Simulation summary

Task: estimate the revM11 result for cristobalite-type PNO (space group I2_12_12_1, No. 24).
Answer: calculated E_gap 12.19 eV

Q: What does DFT (r2SCAN) give for tetragonal Mn2IrNi3Ga2 (space group P-4m2, No. 115)?
A: The calculated E_gap is 0.00 eV.

Task: estimate the rMS-RPBEl result for orthorhombic RhCo2Cu2Al (space group Imm2, No. 44).
Answer: calculated E_gap 0.00 eV

Q: What does hybrid DFT (HSE06) give for hexagonal NaCuS (space group P-6m2, No. 187)?
A: The calculated E_gap is 1.35 eV.

Task: estimate the r²SCAN0 result for cubic Rb2S.
Answer: calculated E_gap 3.77 eV

Task: estimate the DFT (LDA) result for orthorhombic MoTa2NbC4 (space group Pmmm, No. 47).
Answer: calculated E_gap 0.00 eV

Q: What does hybrid DFT (HSE06) give for Li2CaZrS4 (space group P2/m)?
A: The calculated E_gap is 1.85 eV.

Task: estimate the DFT (r2SCAN) result for Cu2MnSiS4 (space group Pmn21).
Answer: calculated E_gap 1.66 eV

Q: What does hybrid DFT (HSE06) give for orthorhombic CdZn3O4 (space group Amm2, No. 38)?
A: The calculated E_gap is 1.92 eV.
Experiment gives CdZn3O4 (alloy, P63mc) a band gap of 2.46 eV (film, near-band-edge luminescence).

Q: What does DFT (r2SCAN) give for YNi3Be2 (space group P6/mmm)?
A: The calculated E_gap is 0.00 eV.

Task: estimate the hybrid DFT (HSE06) result for monoclinic AlBiO3 (space group C2/m, No. 12).
Answer: calculated E_gap 3.54 eV

Task: estimate the PBEsol0 result for In2CdF4 (space group I4/mmm).
Answer: calculated E_gap 1.79 eV

Q: What does hybrid DFT (HSE06) give for triclinic TiAgCl6 (space group P-1, No. 2) (remark: doubtful: it relaxed to a cell whose proportions differ from the given one's by over 8%)?
A: The calculated E_gap is 1.05 eV.

Task: estimate the sX-LDA result for orthorhombic HRhS2 (space group Pmn2_1, No. 31) (+1.6% isotropic strain within the (010) plane) (remark: doubtful: the k-points may have missed a band edge, or a crossing of bands).
Answer: calculated E_gap 1.37 eV

Q: What does DFT (r2SCAN) give for berlinite-type GaPO4?
A: The calculated E_gap is 5.41 eV.
When it is measured, the band gap is 7.1 eV.

Task: estimate the hybrid DFT (HSE06) result for tetragonal Ag2BeGeSe4 (space group I-4, No. 82).
Answer: calculated E_gap 1.69 eV